DFT results

monoclinic FeInGaF6 (C2); r2SCAN+U; net moment: 0.4 μB/atom
monoclinic La6Bi5Se (C2/m); r2SCAN+rVV10; plasma frequency: 2.50 eV; rms Fermi velocity: 5.86 ×10⁵ m/s; resistivity times mean free path: 46.9 ×10⁻¹⁶ Ω m²; lowest plasma frequency: 2.43 eV; highest plasma frequency: 2.62 eV; resistivity times mean free path along best axis: 42.1 ×10⁻¹⁶ Ω m²
CePd5Ag2 (I4/mmm), (001) surface; r2SCAN+rVV10; surface energy: 1.5 J/m2
tetragonal MgIn4 (I4/m); DFT-r2SCAN; elastic constant (C16): -1.7 GPa
rhombohedral Nd6IrO12 (R-3); DFT-r2SCAN; energy of formation: -3.1 eV/atom
Na3CrF6 (P-31c); DFT-r2SCAN; net moment: 0.3 μB/atom
hexagonal YAuSi (10-10) surface (P6_3/mmc), top layer half a plane of Y, then AuSi; DFT-r2SCAN; tensile surface stress averaged over directions: -0.7 N/m
K2CuNbS4 (Fddd); r2SCAN+rVV10 shifted to the HSE06 gap; calculated onset above band gap: 0.38 eV; onset of direct absorption at 10 per μm: 3.28 eV; direct absorption at 589 nm: 0.00 per μm; efficiency of an ideal solar cell 0.5 μm thick by direct absorption: 6.1 %
Sr4BiO7 (P21); DFT-r2SCAN (remark: without LO-TO splitting); top optical phonon: 617 cm-1
orthorhombic InAl4S7 (Pmn2_1), at T = 300 K; DFT-r2SCAN; median free path (heat carriers): 89 nm; median speed (heat carriers): 2.1 km/s; median lifetime (heat carriers): 37 ps
chalcopyrite AgAlSe2 (I-42d), Br atom occupying a Se lattice site; DFT-HSE06 (remark: further charges may be stable); transition level above valence band (+1/0): 2.27 eV; transition level below conduction band (+1/0): 0.03 eV
triclinic Sc(NO3)3·5H2O (P-1); r2SCAN+rVV10; electrons per atom (filled shells, Sc 3d): 1.1; band centre from the valence band top (filled shells, Sc 3d): -3.55 eV; electrons per atom (filled shells, N 2p): 1.8; band centre from the valence band top (filled shells, N 2p): -7.74 eV; electrons per atom (filled shells, H 1s): 0.4; band centre from the valence band top (filled shells, H 1s): -7.06 eV
tetragonal ZnMnGa4Se8 (P-4); r2SCAN+rVV10 and HSE06; electronic permittivity: 6.40; ionic permittivity: 2.88; refractive index: 2.53; birefringence: 0.028; reflectance below the gap: 0.188; electronic polarisability: 51.9 Å³ per formula unit
cubic Ta2CrMn (Fm-3m); DFT-r2SCAN; interband ε2 (0.5 eV): 42; interband ε2 (0.75 eV): 23; interband ε2 (1 eV): 18; interband ε2 (1.25 eV): 15; interband ε2 (1.5 eV): 20; interband ε2 (2 eV): 27
rhombohedral Sn2BiAs (R-3m); r2SCAN+rVV10 (remark: metallic, and in good metals electrons carry most of the heat); bulk over shear modulus: 2.55; longitudinal sound speed: 3.45 km/s; transverse sound speed: 1.75 km/s; mean sound speed: 1.96 km/s; Debye temperature: 195 K; minimum lattice thermal conductivity: 0.43 W/(m K)
Y5Ag2Bi (I4/mcm); DFT-r2SCAN; field gradient Vzz (Ag): 4.56 ×10²¹ V/m²; field gradient's asymmetry (Ag): 0.58; field gradient Vzz (Bi): -11.5 ×10²¹ V/m²; field gradient's asymmetry (Bi): 0.00; quadrupole coupling size (Bi): 118 MHz; highest NQR line (Bi): 19.6 MHz
KLi2Sb, thin (010)-oriented layer, with a thickness of about 14 Å, orientation given in the ordered crystal's own axes; WC; calculated band gap: 1.1 eV
ScSi on N-terminated diamond(001); DFT-r2SCAN; interface energy: 0.88 J/m²
hexagonal Ti6PtAs2 (P-62m); PET-OMat-S (machine-learned potential); lowest optical phonon at the zone centre (negative if imaginary): 88.73 cm⁻¹
tetragonal LaMg9Pd2 (I4_1/amd); DFT-r2SCAN; quadrupole coupling size (Pd): 33.8 MHz; highest NQR line (Pd): 10.1 MHz
AuPO4 (C2/c); DFT-r2SCAN; energy of formation: -1.4 eV/atom
monoclinic ordered Ga0.25Al0.75N (Cm), p-type carriers; PBEsol on HSE06 bands + SOC; density of states mass of all valleys at 300 K: 1.8 m_e; effective density of states at 300 K: 6.1 ×10¹⁹ per cm³; modelled Seebeck coefficient at 1e18 per cm3 at 300 K: 520 μV/K; modelled highest power factor at 300 K: 18 μW/(cm K²); electronic permittivity: 4.30; static permittivity: 8.4
Au5SnGe (P4/mmm); DFT-r2SCAN; interband ε2 (3 eV): 13; interband ε2 (5 eV): 4.8
trigonal CaCu2F9 (P321); DFT-r2SCAN (remark: may be too low, without LO-TO splitting); highest phonon frequency: 606 cm-1
monoclinic LiTa3O8 (P2_1/c); DFT-r2SCAN; volume: 11 Å³/atom; vs measured: LiTa3O8 (C2/c): volume 11.41 Å³/atom (diffraction)
tetragonal MgBeSn2P4 (I-4), Sb atom occupying a Sn lattice site, 2b lattice site, (x, y, z) = (0, 0, 0.5), growth limit where this defect forms most easily; r2SCAN with HSE06 band edges; formation energy with Fermi level at valence band top (charge +1): 0.12 eV; formation energy with Fermi level at valence band top (charge 0): 1.62 eV; formation energy with Fermi level at valence band top (charge -1): 3.74 eV; formation energy with Fermi level at valence band top (charge -2): 5.54 eV; formation energy with Fermi level at valence band top (charge -3): 7.63 eV
monoclinic Sc5Se6 (C2/m); DFT-r2SCAN; mean surface energy of the equilibrium shape: 0.502 J/m²; share of the equilibrium shape on its main form of face: 37 %; flatness of the equilibrium shape: 1.17; elongation of the equilibrium shape: 1.03; sphericity of the equilibrium shape: 0.80; formation energy of a 5 nm particle: -1.817 eV per atom
SrCu5 (F-43m); PBEsol+D3(BJ); energy of formation: 0.1 eV/atom
orthorhombic TiCoZn (Cmcm), same cell size and shape as ZrCoZn; MACE-MPA-0 (machine-learned potential); lowest optical phonon at the zone centre (negative if imaginary): 80.79 cm⁻¹
monoclinic double perovskite Sr2YNbO6; r2SCANh; static permittivity: 30; vs measured: static permittivity 32 (ceramic, microwave frequency)
tetragonal KCuC2 (P4_2/mmc); DFT-HSE06; calculated band gap: 3.1 eV
P3121 GeO2(10-10) on Fd-3m ZnGa2O4(111); r2SCAN+rVV10; work of separation: 2.34 J/m²; shortest distance across: 1.76 Å